Within DFT (PBEsol), Nb2Se (C2/m) is found to have an average volume per atom of 18.2 A^3/atom. As measured, it has a volume of 18.51 Å³/atom (diffraction).